First-principles data

With LDA, we obtain for BaSr₄O₅ (C2/m, no. 12) a formation energy from the elements of -3.02 eV/atom.
With r2SCAN, we obtain for Dy₄Bi₂S₉ (Pnma, no. 62) a b-axis electron effective mass of 0.46 m_0, a me* along c of 0.82 m_0 and a me* along a of 1.8 m_0.
Calculations on Ba₆PdP (C2/m, no. 12) with r²SCAN+rVV10 yield a stiffness matrix element C11 of 27.4 GPa, a stiffness matrix element C12 of 5.3 GPa, a stiffness matrix element C13 of 10.3 GPa, a stiffness matrix element C22 of 16.8 GPa, a stiffness matrix element C23 of 5.1 GPa and a stiffness matrix element C33 of 26.2 GPa.
Calculations on La₂CoZnSb (P4/mmm, no. 123) with r²SCAN+rVV10 yield a shortest Co–Zn distance of 2.32 Å, a shortest La–Co distance of 2.59 Å and a shortest La–Sb distance of 3.48 Å.
With r²SCAN+rVV10, we obtain for PaOBr (C2/m, no. 12) an absolute value of the nuclear quadrupole coupling constant of bromine of 25.3 MHz and a maximum bromine nuclear quadrupole resonance (NQR) frequency of 12.7 MHz.
Calculations on SrLaO₂I (Cmcm, no. 63) with r²SCAN+rVV10 yield a shear modulus of 21.0 GPa, a modulus of elasticity of 53.5 GPa, a Poisson ratio (ν) of 0.28, a calculated density of 5.34 g cm⁻³, a hydrostatic bulk modulus of 37.3 GPa and a universal anisotropy index A^U of 2.3.
With r2SCAN, we obtain for α-BiB3O6 (C2) (on the r2SCAN+rVV10 structure) an optical permittivity ε_opt of 3.45. Experimentally, BiB3O6 (C2) has an electronic permittivity of 2.9 (monoclinic, single crystal, along b, 300 K, polarized IR reflectivity).
With r²SCAN+rVV10 shifted to the HSE06 gap, we obtain for TlSn₂Cl₅ (I4/mcm, no. 140) a n∞ of 2.20, an optical permittivity ε_opt of 4.84, a n(589 nm) of 2.30, a long-wavelength birefringence of 0.068, a birefringence at 589 nm of 0.097 and an Abbe number of 15.
Calculations on a W substitutional on Ta (W_Ta) in TaVO₅ (P2₁/c, no. 14) (4e site (0.06, 0.25, 0.36)) with r²SCAN with HSE06 band edges (remark: further charges may be stable) yield a N_unpaired (q = +1) of 0.00 and a N_unpaired (q = 0) of 1.
Calculations on La5Sb2Te (P4/mmm) with r2SCAN yield a cell volume per atom of 33.7 Å3/atom.
Calculations on a neutral Nb-on-W antisite (NbW) (next to 6 Ge and 4 Si) in Nb₂W₂Ge₃Si₅ (Pmm2, no. 25) (cell size N_atoms = 24) with r2SCAN yield a mean density of states in a window of roughly ±0.4 eV centred on EF of 0.253 states/eV per atom.
Calculations on NaTlFeCl₅ (C2/c, no. 15) with r²SCAN+U+rVV10 yield a hull distance of 52 meV/atom, a calculated density of 3.35 g cm⁻³ and a formation energy with SOC of -1.283 eV/atom.
Calculations on C₁₄H₁₂ClN₃OS (P1̄, no. 2) with HSE06 yield a calculated Eg (direct) of 3.39 eV and a calculated Eg^SOC of 3.34 eV.
Calculations on LiLuS₂ (R3̄m, no. 166) with SCAN yield an electron band mass of 0.44 m_0.
Calculations on Fe₃Pt₆Cu (P2₁/m, no. 11) with r2SCAN yield a saturation magnetisation μ_0M_s of 0.97 T and a spin polarization ratio at the Fermi level of -38 %.
Calculations on MgSc2Fe (P4/mmm) (+1% biaxial strain in the (001) plane) with HSE12 yield a lowest zone-center optical phonon frequency (negative if imaginary) of 169.7 cm⁻¹.
With r2SCAN, we obtain for Sc₂IrGa₈ (P4/mmm, no. 123) a calculated electronic band gap of 0.00 eV.
Calculations on Ba₂PbCeO₆ (P2₁/c, no. 14) with r2SCAN yield a cell volume per atom of 16.4 Å3/atom.
With r²SCAN+U, we obtain for K3TlCu2F9 (C2) a calculated Eg (direct) of 0.63 eV and a calculated Eg^SOC of 0.23 eV.
With r2SCAN, we obtain for Pt7SnGe2 (I4/mmm) a platinum 5d density of states at the Fermi energy per eV per platinum atom of 0.27, a tin 5s density of states at the Fermi energy per eV per tin atom of 0.10, a tin 5p density of states at the Fermi energy per eV per tin atom of 0.20, a germanium 4s density of states at the Fermi energy per eV per germanium atom of 0.062 and a germanium 4p density of states at the Fermi energy per eV per germanium atom of 0.24.
With r2SCAN, we obtain for B2 CoFe (under biaxial strain of +2.4% in the (110) plane) a calculated density of 8.065 g cm⁻³, a mean NN distance of 2.455 Å, a shortest center-to-vertex distance in the Co coordination polyhedron of 2.455 Å, a maximum distance from Co to its first-shell neighbors of 2.517 Å and a lattice strain Δd/d0 of the (110) planes of -1.393 %. In experiments on unstrained CoFe (wairauite, Pm-3m), the density is 8.2 g/cm³.
Calculations on HfZrBi₄ (I422, no. 97) with r²SCAN+rVV10 yield a cell volume per atom of 26.1 Å3/atom.
With PBEsol, we obtain for WNi₃Pd (Cm, no. 8) a mean density of states in a window of roughly ±0.4 eV centred on EF of 0.941 states/eV per atom, a modulus of rigidity (Hill average) of 98.43 GPa, a VRH-averaged elastic modulus E of 261.7 GPa, a highest Gamma-point phonon wavenumber of the calculated cell of 261.0 cm⁻¹, an energy relative to the composition-weighted average of WPd₄ and WNi₄ in their I4/m forms of 37.27 meV/atom and a VRH Poisson's ratio of 0.329.
With r²SCAN, for the best-conducting or the mean polarisation, we obtain for Li₃CaHf₁₂N₁₆ (Im3̄m, no. 229) a lowest plasmon resonance energy (max-conductivity or avg. polarization) of 1.94 eV.